| Compound | Space group | System | expt. | Theory | Theoretical VBM–CBM gap [eV] |
|---|---|---|---|---|---|
| Na₂TlInF₆ | R3 | - | - | r2SCAN | 4.44 |
| barium aluminum tantalate | Fm-3m | - | - | OFR2 | 3.69 |
| gamma-indium(II) selenide | R3m | - | band gap = 1.35 eV (layered bulk crystal, polytype not specified, optical transmission) | r2SCAN+rVV10 | 0.79 |
| Ba₂ScSnO₆ | P4/mmm | P4/mmm chemical order, 67% hetero-pairs | - | HSE06 | 0.00 |